Calculated properties

Compound & Symmetry & Case & measured & Theory & Remark & Result \\
\hline
SrAuGe3 & I4mm & - & - & SOGGA & - & lowest zone-center optical phonon frequency (negative if imaginary) 71.74 cm⁻¹ \\
TiTaCSe2 & P3m1 & - & - & rVV10 & - & lowest zone-center optical phonon frequency (negative if imaginary) 92.94 cm⁻¹ \\
Sn$_{3}$WS$_{6}$Se$_{2}$ & No. 156 & - & - & r²SCAN+rVV10 & - & lowest zone-center optical phonon frequency (negative if imaginary) 15.50 cm⁻¹ \\
K2BaPtO4 & I-4m2, No. 119 & - & - & HSE06 & - & lowest zone-center optical phonon frequency (negative if imaginary) 60.18 cm⁻¹ \\
Ge$_{5}$SnS$_{5}$Te & No. 156 & (0001) biaxial strain, ε$_{∥}$ = -3.6%, ε$_{⊥}$ = 0 & - & r²SCAN+rVV10 & doubtful: it relaxed to a cell whose proportions differ from the given one's by over 8% & lowest zone-center optical phonon frequency (negative if imaginary) 15.55 cm⁻¹ \\
YPd3Al2 & P6/mmm & - & - & HSE06 & - & lowest zone-center optical phonon frequency (negative if imaginary) -32.26 cm⁻¹ \\
Mo2Co3Ag & P-6m2 & on the lattice of Mo2Co3Ni & - & MACE-MPA-0 (machine-learned potential) & - & lowest zone-center optical phonon frequency (negative if imaginary) 60.91 cm⁻¹ \\
In$_{2}$B$_{3}$As$_{3}$Sb$_{2}$ & No. 44 & P = 16 GPa & - & PET-MAD-S 1.6 (machine-learned potential) & doubtful: it relaxed to a cell whose proportions differ from the given one's by over 8% & lowest zone-center optical phonon frequency (negative if imaginary) -32.54 cm⁻¹ \\
BNbO$_{4}$ & No. 216 & - & - & SevenNet-0 (machine-learned potential) & - & lowest zone-center optical phonon frequency (negative if imaginary) -51.36 cm⁻¹ \\
CoO & No. 131 & constrained to the CrO lattice & - & SevenNet-0 (machine-learned potential) & - & lowest zone-center optical phonon frequency (negative if imaginary) 97.91 cm⁻¹ \\
ordered In$_{0.25}$Al$_{0.75}$P$_{0.75}$As$_{0.25}$ & No. 25 & P = 1.5 GPa & - & r²SCAN & - & lowest zone-center optical phonon frequency (negative if imaginary) 74.67 cm⁻¹; ⟨ε$_{∞}$⟩ 7.994; n$_{avg}$ (long-wavelength limit, mean over directions) 2.827 \\
TiCr$_{2}$ & No. 227 & +3.38% shear, axes [001] and [110] & - & r²SCAN & - & lowest zone-center optical phonon frequency (negative if imaginary) 233.6 cm⁻¹ \\
CuAu-type CuInS$_{2}$ & - & (100) biaxial strain, ε$_{∥}$ = +3%, ε$_{⊥}$ = 0 & - & PBEsol & - & lowest zone-center optical phonon frequency (negative if imaginary) 69.16 cm⁻¹ \\
AgGaSe$_{2}$O$_{8}$ & No. 12 & under biaxial strain of -1% in the (001) plane & - & r²SCAN+D3(BJ)-ATM & - & lowest zone-center optical phonon frequency (negative if imaginary) 54.50 cm⁻¹; ⟨ε$_{∞}$⟩ 3.334; n$_{avg}$ (long-wavelength limit, mean over directions) 1.826 \\
MgZn$_{2}$S$_{3}$ & No. 119 & P = 1 GPa & - & PBEsol & - & lowest zone-center optical phonon frequency (negative if imaginary) 83.64 cm⁻¹; κ$_{l}$,avg (300 K) 15.87 W/m-K; in-plane (⊥ c) lattice thermal conductivity at room temperature 17.66 W/m-K; directionally averaged lattice thermal conductivity at room temperature without isotope scattering 16.50 W/m-K \\
CdZn$_{2}$S$_{2}$Se & No. 21 & under biaxial strain of +1% in the (001) plane & - & HISS & - & lowest zone-center optical phonon frequency (negative if imaginary) 38.36 cm⁻¹ \\
Mn4Fe2GeSi & P-4m2 & - & - & PET-OMat-S (machine-learned potential) & - & lowest zone-center optical phonon frequency (negative if imaginary) 151.8 cm⁻¹ \\
CoBiS & No. 31 & under biaxial strain of +2.25% in the (010) plane & - & SevenNet-l3i5 (machine-learned potential) & - & lowest zone-center optical phonon frequency (negative if imaginary) 60.69 cm⁻¹ \\
Ta$_{3}$V$_{2}$ & No. 139 & - & - & PBEsol & - & lowest zone-center optical phonon frequency (negative if imaginary) 67.23 cm⁻¹ \\
Pb$_{3}$SnS$_{4}$ & No. 38 & (001) biaxial strain, ε$_{∥}$ = +1.6%, ε$_{⊥}$ = 0 & - & rVV10 & - & lowest zone-center optical phonon frequency (negative if imaginary) -64.66 cm⁻¹ \\
BaPdCdGa & No. 160 & under uniaxial strain of +1% in the [0001] direction & - & HSE06 & - & lowest zone-center optical phonon frequency (negative if imaginary) 58.62 cm⁻¹ \\
MgBi$_{4}$O$_{8}$ & No. 2 & under biaxial strain of -1% in the (001) plane & - & HSE06 & - & lowest zone-center optical phonon frequency (negative if imaginary) 21.17 cm⁻¹ \\
tetragonal GeO$_{2}$ & - & +5.4% shear, axes [001] and [100] & unstrained GeO2 (P42/mnm): electronic permittivity 4.4 (along c); unstrained GeO2 (tetragonal, rutile, P42/mnm): refractive index 2.05 & r²SCAN & - & lowest zone-center optical phonon frequency (negative if imaginary) 164.3 cm⁻¹; ⟨ε$_{∞}$⟩ 4.019; n$_{avg}$ (long-wavelength limit, mean over directions) 2.005 \\
Ga$_{5}$Al$_{2}$P$_{3}$Sb$_{4}$ & No. 160 & - & - & PBEsol & - & lowest zone-center optical phonon frequency (negative if imaginary) 29.05 cm⁻¹ \\